Computed values

* ZrTe4 (P4/mcc): r²SCAN r2SCAN BTE mean free path Λ50 at 50% thermal conductivity accumulation at room temperature 52.0 nm, four-phonon contribution to the total scattering rate of heat-carrying phonons at room temperature (BTE, r2SCAN) 3.3 %
* Li₁₀N₃Br (P6̄m2), +1% biaxial strain in the (0001) plane: HSE theoretical energy band gap 2.5 eV
* DyNiZn (P-62m): r²SCAN with the coupling to phonons γ (r2SCAN, with SOC correction if any) 8.57 mJ/(mol K²)
* CaSiP₂ (C2/c): r²SCAN distance between the nearest silicon and phosphorus atoms 2.22 angstrom, distance between the nearest calcium and phosphorus atoms 2.88 angstrom
* Nb4V2Ge3C3 (C2/c): r²SCAN Nb 4d orbital occupancy per atom 4.2, occupied Nb 4d band center relative to the Fermi level -3.48 eV, V 3d orbital occupancy per atom 3.9, occupied V 3d band center relative to the Fermi level -2.61 eV, Ge 4s orbital occupancy per atom 1.4, occupied Ge 4s band center relative to the Fermi level -9.09 eV
* blue gold (AuIn₂): GGA-PBEsol atomic volume 23 Å3/atom [lab value: volume = 22.91 Å³/atom (diffraction)]
* Ca₅In₂Si₂ (Cmce): r²SCAN reflectance dip wavelength 550 nm, reflectance at the dip minimum 42 %
* Pr₂Sn₂O₇ (Fd3̄m): r²SCAN B0 178 GPa
* Zr₂Ni₂Si₃ (P2₁/m), titanium-for-zirconium substitution (Ti_Zr) (9-fold site), 1 in 8: r²SCAN+SOC density of states within about 0.4 eV of the Fermi energy 0.455 states/eV per atom
* Pb0.5Rh0.5O2 (P42/mnm), random alloy: r²SCAN ΔH_mix 73.8 meV per atom, interaction parameter Ω 0.885 eV per shared site, net spin magnetic moment per atom 0.17 μ_B/atom, mass density 8.49 g/cm³, relative excess volume V^E/V_Vegard 0.3 %
* In₂AlGaS₆ (P1), on the lattice of In2AlGaSe6: GGA-PBEsol lowest zone-center optical phonon frequency (negative if imaginary) 51.41 1/cm, average high-frequency dielectric constant 5.644, n∞ (orientational average) 2.376
* PdCuSi₂ (P4/mmm): r²SCAN ΔHf 0.1 eV/atom
* GaTaO4 (Pna21): r²SCAN m*_DOS (electrons) 4.2 m_e, conduction-band effective DOS at room temperature 2.2e+20 per cm³, spacing of the two lowest CBs 0.00 eV, hole eff. mass 4.9 m_e, hole DOS mass mdh 8.0 m_e, 300 K effective density of valence-band states NV 5.7e+20 per cm³
* Ba₆Rh₅O₁₅ (R32): r²SCAN shifted to the HSE06 gap direct optical absorption onset E_onset at 10 μm⁻¹ 1.89 eV, theoretical maximum power conversion efficiency of a 0.5 μm thick solar cell from direct absorption 27.3 %
* LuScO₃ (Pnma): r²SCAN shear elastic modulus 88.6 GPa, E-modulus 229 GPa, negative ratio of transverse to axial strain 0.29, mass density 7.48 g/cm³, bulk modulus −V(∂P/∂V) 177 GPa, universal elastic anisotropy (AU) 0.28
* Mg₂SnSiP₄ (I4̄), at 600 K: r²SCAN cubic anharmonic force as a percentage of the harmonic force at classical thermal displacements 24, four-phonon share of heat-carrying phonon scattering in per cent 12, wave-like tunneling share of κL in percent 2
* roterbärite (BiCuPdSe₃), lead-for-bismuth substitution (Pb_Bi), in the growth that favours it most: r²SCAN with HSE06 band edges ΔHf (EF = E_VBM + Eg/2) 0.26 eV
* YSb4Te7 (P-3m1): r²SCAN+rVV10 distance between the nearest antimony and tellurium atoms 2.95 angstrom, distance between the nearest yttrium and tellurium atoms 3.08 angstrom
* YZnPO (R-3m), S on P's site, in the growth that favours it most: r²SCAN with HSE06 band edges (remark: further charges may be stable) ΔHf (EF = E_VBM + Eg/2) 1.20 eV
* Ba₃Ag₂Zn₂P₄ (P3̄m1), at 300 K: r²SCAN+rVV10 cubic anharmonic force as a percentage of the harmonic force at classical thermal displacements 23, four-phonon share of heat-carrying phonon scattering in per cent 16, wave-like tunneling share of κL in percent 6
* monoclinic HfO₂, interstitial chromium atom (Crᵢ), in the growth that favours it most: r²SCAN with HSE06 band edges formation energy at the VBM for charge state 0 4.40 eV, formation energy at the VBM for charge state -1 9.55 eV, formation energy at the VBM for charge state -2 14.97 eV
* K2BaTa2O7 (I4/mmm): HSE atomic volume 15 Å3/atom
* Na₂Be₄(B₂O₅)(BO₃)₂ (P1): GGA-PBEsol ΔHf -2.5 eV/atom
* SnS₂ (Fd3̄m), oxygen-for-sulfur substitution (O_S): r²SCAN with HSE06 band edges no. of unpaired electrons for defect charge +2 0.00, no. of unpaired electrons for defect charge +1 1, no. of unpaired electrons for defect charge 0 0.00
* V3Co3Ga2 (Pn-3m): PBEsol+DMFT at 600 K with a fixed double counting, paramagnetic DMFT spectral gap in the paramagnetic state 0.0 eV, DMFT mass enhancement 1.72, DMFT Sommerfeld coefficient per mole of formula units 46.9 mJ/(mol K²), highest DMFT-calculated instantaneous local moment along the quantization axis 1.93 μB, largest long-lived local moment along one axis in paramagnetic DMFT 0.39 μB
* Co₂₅Ni₄ (I4̄3m): r²SCAN EFG Vzz (Ni) -0.46 ×10²¹ V/m², (Vxx − Vyy)/Vzz at the Ni site 0.00, magnitude of the Ni quadrupole coupling constant 1.79 MHz, highest-frequency Ni NQR line 0.896 MHz
* Sr₂RhZn₃Sn₄ (P4̄m2): r²SCAN orbital-resolved DOS at EF for Sr 4d (eV⁻¹ per Sr atom) 0.41, orbital-resolved DOS at EF for Rh 4d (eV⁻¹ per Rh atom) 0.97, orbital-resolved DOS at EF for Zn 3d (eV⁻¹ per Zn atom) 0.012, orbital-resolved DOS at EF for Sn 5s (eV⁻¹ per Sn atom) 0.068, orbital-resolved DOS at EF for Sn 5p (eV⁻¹ per Sn atom) 0.45
* K₃VMo₃O₁₃·2H₂O (C2/m): r²SCAN average partial charge on potassium by Bader partitioning 0.90 e, average partial charge on vanadium by Bader partitioning 2.29 e, average partial charge on molybdenum by Bader partitioning 2.77 e, average partial charge on oxygen by Bader partitioning -1.05 e, average partial charge on hydrogen by Bader partitioning 0.61 e
* Bi₃SbO₇ (P1̄): r²SCAN high-frequency dielectric constant ε∞ 5.29, ε_ionic 32.2, optical refractive index 2.30, optical anisotropy Δn 0.134, R (below Eg) 0.155, electronic contribution to the polarizability 23.2 Å³ per formula unit
* Ba₂TbTaO₆ (Fm3̄m): r²SCAN ΔHf -3.5 eV/atom
* YbSnI₄ (P2/m): r²SCAN shifted to the HSE06 gap with spin–orbit coupling theoretical blueshift of the absorption onset from the bandgap 0.01 eV, direct optical absorption onset E_onset at 10 μm⁻¹ 2.21 eV, absorption coefficient at 589 nm from direct transitions 3.3 per μm, theoretical maximum power conversion efficiency of a 0.5 μm thick solar cell from direct absorption 21.6 %
* Y2MgIn9 (P4/mmm): r²SCAN ratio of absorption cross-section to particle volume for a small sphere suspended in water at wavelengths of 400 to 700 nm 10 μm²/μm³, ratio of absorption cross-section to particle volume for a small sphere suspended in water at wavelengths of 700 to 1350 nm 2.3 μm²/μm³